Calculated properties

formula; space group; functional; remark; formation energy [eV per atom]; lab value
ZrAl; P4/mmm; r2SCAN; -; -0.48; ZrAl (Cmcm): formation enthalpy -106 kJ/mol (Knudsen effusion)
BaMnP; P4/nmm; SevenNet-0 (machine-learned potential); -; -0.66; -
TlYIn2O6; R3; r2SCAN; -; -2.05; -
NH4NaNi3(P2O7)2·2H2O; C2/c; r²SCAN+U; -; -1.77; -
Sc2RuAg; Fm-3m; r2SCAN; -; -0.44; -
CsCaBiBr6; P-31m; r2SCAN; -; -1.68; -
Fe3Ni3Pt2; Pmmm; r2SCAN; -; -0.24; -
SrTiC; Cmme; r2SCAN; -; -0.50; -
Fe5CoAl6; P2/m; r2SCAN; -; -0.24; -
TiVW; P3m1; r2SCAN; -; -0.02; -
NOF; P2_12_12_1; r²SCAN+rVV10; -; -0.51; -
Y2BiS2; I4/mmm; WC; doubtful: it includes the strain energy of another functional's geometry; -1.35; -
SrLu3AlSiO9; P2_1/c; r2SCAN; -; -3.54; -
Li3Ag2AuGa4Al2O12; Cmcm; r2SCAN; -; -2.04; -
SnHg3Se2Te2; Cmm2; HSE06; doubtful: it includes the strain energy of another functional's geometry; -0.22; -
ReCoCu2AuGe; I4/mmm; r2SCAN; -; 0.13; -
La3Th9Sb13Te3; R3; r²SCAN+rVV10; -; -1.26; -
LiScTiO4; Imma; r2SCAN; -; -3.28; -
Sc4Hf2C4IBr; Pmma; r2SCAN; -; -1.05; -
LaMg2AgAu4; R-3m; r2SCAN; -; -0.57; -
Co2B; I4/mcm; r2SCAN; -; -0.18; -
SnPt3Te8; P2/m; PBEsol; doubtful: it relaxed to a cell whose proportions differ from the given one's by over 8%; -0.34; -
BaInBrF; Cmcm; r2SCAN; -; -2.51; -
Hf2Fe2Ir2AlGa; P-4m2; LAK; doubtful: it includes the strain energy of another functional's geometry; -0.59; -